DFT results

Compound & Space group & Theory & Remark & Result & experiment \\
\hline
La$_{2}$MgMoO$_{6}$ & P-1 & r2SCAN+U & - & max. atomic moment 1.07 Bohr magnetons; saturation magnetization 0.00 T; energy advantage of parallel spin alignment over the best alternative arrangement -6 meV per magnetic atom & - \\
Zn$_{2}$Nb$_{2}$Se$_{5}$ & P3 & r2SCAN+rVV10 & the magnetic order is undecided & max. atomic moment 1.52 Bohr magnetons; saturation magnetization 0.05 T; absolute DOS spin polarization at E$_{F}$ 46 %; energy advantage of parallel spin alignment over the best alternative arrangement 0.0 meV per magnetic atom & - \\
FeSb(P$_{2}$O$_{7}$)$_{2}$ & Pna2$_{1}$ & r2SCAN+U & - & max. atomic moment 4.10 Bohr magnetons; saturation magnetization 0.00 T; energy advantage of parallel spin alignment over the best alternative arrangement -1 meV per magnetic atom & - \\
Cr$_{2}$WSe$_{5}$ & P-3 & r2SCAN+rVV10 & the magnetic order is undecided & max. atomic moment 3.39 Bohr magnetons; saturation magnetization 0.42 T; absolute DOS spin polarization at E$_{F}$ 78 %; energy advantage of parallel spin alignment over the best alternative arrangement 0.0 meV per magnetic atom & - \\
CuMgNiCoSe$_{4}$ & P2$_{1}$/m & r2SCAN+rVV10 & the magnetic order is undecided & max. atomic moment 2.20 Bohr magnetons; saturation magnetization 0.09 T; absolute DOS spin polarization at E$_{F}$ 1 %; energy advantage of parallel spin alignment over the best alternative arrangement -135 meV per magnetic atom & - \\
LaFeB$_{4}$ & Pbam & DFT (r2SCAN) & the magnetic order is undecided & max. atomic moment 2.32 Bohr magnetons; saturation magnetization 0.00 T; absolute DOS spin polarization at E$_{F}$ 0.00 %; energy advantage of parallel spin alignment over the best alternative arrangement -3 meV per magnetic atom & - \\
Li2VF5 & C2/c & r2SCAN+U & - & max. atomic moment 1.52 Bohr magnetons; saturation magnetization 0.00 T; energy advantage of parallel spin alignment over the best alternative arrangement -1 meV per magnetic atom & - \\
MnFe2Ga3 & P4/mmm & DFT (r2SCAN) & - & max. atomic moment 3.57 Bohr magnetons; saturation magnetization 0.00 T; absolute DOS spin polarization at E$_{F}$ 0.00 %; energy advantage of parallel spin alignment over the best alternative arrangement -128.6 meV per magnetic atom & - \\
Na$_{5}$V$_{3}$F$_{14}$ & P4/mnc & r2SCAN+U & the magnetic order is undecided & max. atomic moment 1.52 Bohr magnetons; saturation magnetization 0.00 T; energy advantage of parallel spin alignment over the best alternative arrangement -2 meV per magnetic atom & Na5V3F14 (chiolite type): saturation moment per atom 0.0882 μB \\
VW$_{4}$Bi & P4/nmm & DFT (r2SCAN) & the magnetic order is undecided & max. atomic moment 1.38 Bohr magnetons; saturation magnetization 0.15 T; absolute DOS spin polarization at E$_{F}$ 29 %; energy advantage of parallel spin alignment over the best alternative arrangement 1 meV per magnetic atom & - \\
Cu$_{3}$RuO$_{4}$ & C2/m & DFT (r2SCAN) & the magnetic order is undecided & max. atomic moment 1.04 Bohr magnetons; saturation magnetization 0.00 T; absolute DOS spin polarization at E$_{F}$ 0.00 %; energy advantage of parallel spin alignment over the best alternative arrangement -52 meV per magnetic atom & - \\
Y$_{5}$Al$_{3}$ & P6$_{3}$/mcm & DFT (r2SCAN) & the magnetic order is undecided & max. atomic moment 0.09 Bohr magnetons; saturation magnetization 0.05 T; absolute DOS spin polarization at E$_{F}$ 26 % & - \\
Sc$_{2}$Sn & I4/mmm & DFT (r2SCAN) & - & max. atomic moment 0.29 Bohr magnetons; saturation magnetization 0.11 T; absolute DOS spin polarization at E$_{F}$ 57 %; energy advantage of parallel spin alignment over the best alternative arrangement 4 meV per magnetic atom & - \\
NaFeO2 & P41212 & hybrid DFT (HSE06) & - & max. atomic moment 3.74 Bohr magnetons; saturation magnetization 0.00 T; energy advantage of parallel spin alignment over the best alternative arrangement -289 meV per magnetic atom & NaFeO2 (R-3m): saturation moment per atom 1.25 μB (in a saturating field, pulsed-field magnetization to 25 T); NaFeO2 (β, Pna21): ordered moment 4.2 μB (for Fe, 290 K) \\
Ti$_{3}$Cu$_{2}$ & I4/mmm & DFT (r2SCAN) & - & max. atomic moment 0.82 Bohr magnetons; saturation magnetization 0.00 T; absolute DOS spin polarization at E$_{F}$ 0.00 %; energy advantage of parallel spin alignment over the best alternative arrangement -8 meV per magnetic atom & - \\
DyFeSi & P4/nmm & DFT (r2SCAN) & 4f moments left out & max. atomic moment 2.35 Bohr magnetons; saturation magnetization 0.00 T; absolute DOS spin polarization at E$_{F}$ 0.00 %; energy advantage of parallel spin alignment over the best alternative arrangement -13 meV per magnetic atom & saturation moment per atom 1.73 μB (PbFCl type) \\